Computed values

Compound & Space group & Case & Theory & ²E → ⁴A₂ transition energy of Mn⁴⁺ [eV] \\
\hline
ordered In$_{0.5}$Al$_{0.5}$SbO$_4$ & C2/c & ion: Mn4+ & a hybrid's calculation of manganese's light (HSE06 ΔSCF on r²SCAN+U's structure, scaled to measurement) & 1.80 \\